When Sr<sub>2</sub>GaPaO<sub>6</sub> (P2<sub>1</sub>/c, #14) is calculated with r2SCAN, the per-atom electron population of the occupied Ga(4s) states is 0.6, the centre of gravity of the occupied Ga 4s states with respect to the top of the valence band is -5.61 eV, the per-atom electron population of the occupied Ga(4p) states is 0.8, the centre of gravity of the occupied Ga 4p states with respect to the top of the valence band is -3.37 eV, the per-atom electron population of the occupied Pa(6d) states is 1.8 and the centre of gravity of the occupied Pa 6d states with respect to the top of the valence band is -2.86 eV.
We ran r²SCAN+rVV10 on RbNaPb2I6 (R3) and found that its average partial charge on rubidium by Bader partitioning is 0.83 e, its average partial charge on sodium by Bader partitioning is 0.87 e, its average partial charge on lead by Bader partitioning is 1.03 e and its average partial charge on iodine by Bader partitioning is -0.63 e.
We ran mBEEF on LaLuTa2N4O2 (Fmm2) (remark: doubtful: it includes the strain energy of another functional's geometry) and found that its formation energy per atom is -2.00 eV per atom.
We ran r2SCAN on ScAuCu (Cmcm, #63) (constrained to the ScNiCu lattice) and found that its theoretical electronic band gap is 0.00 eV.
We ran r2SCAN on holmium nickel borocarbide (I4/mmm, #139) and found that its EFG tensor eigenvalue V<sub>zz</sub> for Ni is 2.54 ×10²¹ V/m², its quadrupole asymmetry parameter for nickel is 0.00, its size of the Ni NMR quadrupolar coupling C<sub>Q</sub> is 9.95 MHz, its Ni NQR frequency ν<sub>NQR</sub> (highest line) is 4.97 MHz, its EFG tensor eigenvalue V<sub>zz</sub> for B is -1.27 ×10²¹ V/m² and its quadrupole asymmetry parameter for boron is 0.00.
When Na<sub>3</sub>BiO<sub>4</sub> (P2/c, #13) is calculated with r2SCAN, the B<sub>0</sub> is 70 GPa.
When Pd5CuAu6 (Cmmm) is calculated with r2SCAN, the distance between the nearest copper and gold atoms is 2.69 Å and the distance between the nearest palladium and gold atoms is 2.72 Å.
When Sr<sub>3</sub>Ag<sub>3</sub>Ga<sub>8</sub> (Immm, #71) is calculated with r2SCAN, the plasma frequency ω<sub>p</sub> is 3.87 eV, the root mean square (RMS) electron velocity on the Fermi surface is 6.25 ×10⁵ m/s, the ρ<sub>0</sub> × λ is 21.4 ×10⁻¹⁶ Ω m², the minimum plasma frequency is 3.52 eV, the plasma frequency along the direction where it is highest is 4.31 eV and the electrical resistivity times electron mean free path (ρ·λ) for transport along the best axis is 17.0 ×10⁻¹⁶ Ω m².
When Ca<sub>5</sub>MgS<sub>6</sub> (C2/m, #12) is calculated with HSE06, the theoretical electronic band gap is 3.54 eV.
We ran HSE06 on PdIrBr<sub>6</sub> (C2/m, #12) and found that its largest magnitude of the magnetisation integrated over one Ir-centred atomic sphere is 0.46 μB and its largest magnitude of the magnetisation integrated over one Br-centred atomic sphere is 0.13 μB.
We ran r²SCAN+rVV10 on P-3m1 SnS2(0001) on P-31m BaSb2O6(11-20) and found that its work of separation is 0.265 J m⁻², its shortest distance across the interface is 2.93 Å and its interface dipole (ID) is -0.151 eV.
When GaAlPSb (Pmc2<sub>1</sub>, #26) is calculated with WC (remark: doubtful: the gap is so narrow that the bands may be inverted), the orientationally averaged effective hole mass (harmonic average) is 0.181 mₑ.
When Ba<sub>2</sub>NiTaO<sub>6</sub> (Fm-3m, #225) is calculated with r²SCAN+U, the avg. Bader vol. (Ba) is 20.6 Å³, the avg. Bader vol. (Ni) is 8.2 Å³, the avg. Bader vol. (Ta) is 8.9 Å³ and the avg. Bader vol. (O) is 12.1 Å³.
We ran r2SCAN on V<sub>3</sub>Fe<sub>3</sub>C (Fd-3m, #227) and found that its shear modulus μ is 111 GPa, its Young's modulus (Y) is 280 GPa, its Poisson ratio is 0.26, its mass density is 6.90 g/cm³, its bulk modulus is 193 GPa and its A^U is 0.04.
As measured, bulk AsP (alloy, Cmce) has a band gap of 0.23 eV (FTIR absorption). We ran rVV10 on a 2D form of AsP (R-3m, #166) (3-layer slab) and found that its theoretical electronic band gap is 0.00 eV.
We ran r2SCAN on Ba<sub>3</sub>Ga<sub>2</sub>SnO<sub>8</sub> (P-3m1, #164) and found that its per-atom electron population of the occupied Sn(5s) states is 0.6, its centre of gravity of the occupied Sn 5s states with respect to the top of the valence band is -7.09 eV, its per-atom electron population of the occupied Sn(5p) states is 0.9, its centre of gravity of the occupied Sn 5p states with respect to the top of the valence band is -4.38 eV, its per-atom electron population of the occupied O(2p) states is 5.2 and its centre of gravity of the occupied O 2p states with respect to the top of the valence band is -1.86 eV.